DFT results

optB88-vdW gives Sc2GaAlN4 [P4/mmm] (at 4.5 GPa) a mean atomic volume of 10.2 Å³/atom.
DFT (PBEsol) gives SiTe2 [I-42d] a mean atomic volume of 32.2 Å³/atom.
DFT (PBEsol) predicts that TaAg2LiSe4 [P-42m, #111] has a mean atomic volume of 28.7 Å³/atom.
DFT (PBEsol) gives Sr2Y4Au4ZnAgIn6 [Imm2] a mean atomic volume of 23.0 Å³/atom.
DFT (LDA) predicts that C10H6N4O4 [Fmmm, #69] (P = 1 GPa) has a mean atomic volume of 8.5 Å³/atom. In the lab, C10H6N4O4 (Fmmm) at ambient pressure shows a volume of 9.86 Å³/atom (293 K, diffraction).
DFT (r2SCAN) predicts that HfSrO3 [R-3, #148] has a mean atomic volume of 14.8 Å³/atom.
DFT (r2SCAN) predicts that Rh2SrSb2 [P4/nmm, #129] has a mean atomic volume of 22.1 Å³/atom.
r²SCAN+rVV10 gives Cd5Si2As6 [P212121] a mean atomic volume of 24.2 Å³/atom.